First-principles data

compound  symmetry  system  method  remark  result  expt.
TaSn  P2_13, No. 198  -  r2SCAN  -  density of states at the Fermi level with spin-orbit coupling 0.35 per eV per atom  -
Hf3VC2As2  P3m1, No. 156  -  r2SCAN  -  density of states at the Fermi level with spin-orbit coupling 0.39 per eV per atom  -
Sm2CoPdO6  P2_1/c, No. 14  -  r2SCAN+U  -  E_f -2.4 eV per atom  -
Zn4(P2S6)3  C2/m, No. 12  -  r2SCAN+rVV10  -  root-mean-square displacement of zinc atoms along a at 298 K 0.132 Å; rms vibrational amplitude of Zn in the b direction at 298 K 0.125 Å; 298 K rms displacement ⟨u_c²⟩^(1/2) of zinc atoms 0.151 Å; root-mean-square displacement of phosphorus atoms along a at 298 K 0.111 Å; rms vibrational amplitude of P in the b direction at 298 K 0.120 Å; 298 K rms displacement ⟨u_c²⟩^(1/2) of phosphorus atoms 0.125 Å  -
Pu2Au2In  P4/mbm  -  PET-OMat-S (machine-learned potential)  not the ground state  modulus of rigidity (Hill average) 21.74 GPa; Young's modulus (Voigt–Reuss–Hill average) 58.95 GPa; elastic stiffness coefficient c11 86.93 GPa; elastic stiffness coefficient c12 54.62 GPa; elastic stiffness coefficient c13 62.41 GPa; elastic stiffness coefficient c33 79.92 GPa  -
magnesium selenide (100) (Fm-3m)/silver aluminum telluride (101) (I-42d) junction  -  -  r2SCAN+rVV10  -  work of separation 0.26 J/m²; minimum distance across the interface d_min 2.76 Å; interfacial dipole -0.39 eV  -
Ta2TiMo9  Immm, No. 71  -  r2SCAN  -  ρ 11.04 g/cc; mean nearest-neighbor separation 2.720 Å; a 4.475 Å; lattice parameter b 8.989 Å; cell length c 9.518 Å; average of the 14 shortest interatomic distances from the Ta site 2.933 Å  -
KNa4CuO2Se  P4/mmm  +3% uniaxial strain along [001]  PBEsol  -  lowest zone-centre optic mode frequency (negative when imaginary) 69.42 1/cm; orientationally averaged electronic relative permittivity εr,∞ 3.655; static refractive index n(0) averaged over directions 1.912  -
(031)-oriented Hf3Zn11 surface  Immm, No. 71  -  r2SCAN  -  surface energy γ 1.6 J/m²  -
ScPt5  P-62m, No. 189  -  r2SCAN  -  wavelength at the reflectance minimum 460 nm; dip reflectivity R_dip 52 %  -
C20H5F5  P-1  -  r2SCAN+rVV10  -  electron density-of-states effective mass 10 m_e; electron effective density of states (Nc) at room temperature 8.2e+20 per cm³; energy separation to the next conduction band 0.04 eV; hole effective mass 21 m_e; mh* (DOS) 11 m_e; NV (300 K) 9.3e+20 per cm³  -
BiSF  P63mc  -  r2SCAN  -  average partial charge on bismuth by Bader partitioning 1.69 e; average partial charge on sulfur by Bader partitioning -0.88 e; average partial charge on fluorine by Bader partitioning -0.80 e  -
PdAu2F6  P-1  electrons  HSE06 with spin–orbit coupling  -  S (600 K, doping 1e+18 cm⁻³) -717 μV K⁻¹; S (600 K, doping 1e+19 cm⁻³) -518 μV K⁻¹; S (600 K, doping 1e+20 cm⁻³) -321 μV K⁻¹; S (600 K, doping 1e+21 cm⁻³) -135 μV K⁻¹  -
C15H12ClF2N3O3  P-1, No. 2  -  r2SCAN+rVV10  -  distance to the convex hull 287 meV/atom; E_coh 5.04 eV per atom; ρ 1.77 g/cc  -
Cr3NbHf2N6  P3m1, No. 156  -  r2SCAN  -  total magnetic moment per atom 0.6 Bohr magnetons per atom  -
(113)-oriented Ag2CdSiTe2Se2 surface  Fmm2, No. 42  terminated by Te over Si, from the bulk band edges  r2SCAN+rVV10  -  surface electron affinity χ 4.6 eV  -
Ba2AgAs  Fm-3m, No. 225  T = 300 K  r2SCAN+rVV10  -  median phonon mean free path for heat conduction 5.0 nm; median vg of heat-carrying phonons 1.4 km s⁻¹; median phonon lifetime (heat-carrying modes) 4.5 ps  -
Y8AsTe3S3  R-3m, No. 166  -  r2SCAN+rVV10  -  interband part of Im ε(ω) at a photon energy of 3 eV 4.8; interband part of Im ε(ω) at a photon energy of 5 eV 6.6  -
AgNiCoO4  P-1, No. 2  -  r2SCAN  -  total magnetic moment per atom 0.0 Bohr magnetons per atom  -
NbV3C2P2  P3m1, No. 156  -  r2SCAN  -  average QTAIM atomic volume of Nb 11.7 Å³; average QTAIM atomic volume of V 8.4 Å³; average QTAIM atomic volume of C 11.2 Å³; average QTAIM atomic volume of P 17.2 Å³  -
BaMn2Bi2  I4/mmm, No. 139  -  r2SCAN+rVV10  -  average volume per atom 29 Å³ per atom  -
glassy Hf0.1667Si0.1667O0.6667  -  H_i, site-to-site average  HSE06  this method failed its lab check; a learned potential made the glass  transition level ε(+1/−1) measured from the VBM 4.02 eV; transition level ε(+1/−1) measured down from the CBM 1.92 eV  -
L12 MnNi3  Pm-3m  -  r2SCAN  -  average volume per atom 11 Å³ per atom  volume = 11.60 Å³/atom (diffraction)
Na4Y3PaSe8  R-3m, No. 166  -  r2SCAN+rVV10  -  Fermi-level density of states 0.33 per eV per atom  -